Calculated properties

CaMg2P2 (space group P-3m1) by PBEsol+D3(BJ) => calculated smallest direct gap 2.411 eV
Tl2Al2Se3Te (space group Pm) by DSH => calculated smallest direct gap 1.369 eV
rhombohedral Hg2Mg3STe4 (space group R3m), +1% uniaxial deformation along [1-100] by r2SCAN => calculated smallest direct gap 0.738 eV
monoclinic H4O2SSeSi2 (space group Pc), at a pressure of 3 GPa by DD-RSH-CAM => calculated smallest direct gap 5.616 eV
monoclinic AsITe (space group P21/m), ε_biax = -1.2% in the (100) plane by r2SCAN+D3(BJ) => calculated smallest direct gap 1.033 eV
orthorhombic O2Te (space group Fdd2), +1% uniaxial deformation along [010] by HSEsol => calculated smallest direct gap 5.119 eV; vs measured: unstrained O2Te (alpha-O2Te (paratellurite), P41212): smallest direct gap = 3.79 eV (powder, diffuse reflectance spectroscopy)
YBiO3 (space group R-3), at 2 GPa by HSE06 => calculated smallest direct gap 3.789 eV; vs measured: YBiO3 (defective fluorite-type cubic, Fm-3m): smallest direct gap = 3.6 eV (film, spectroscopic ellipsometry and optical transmission)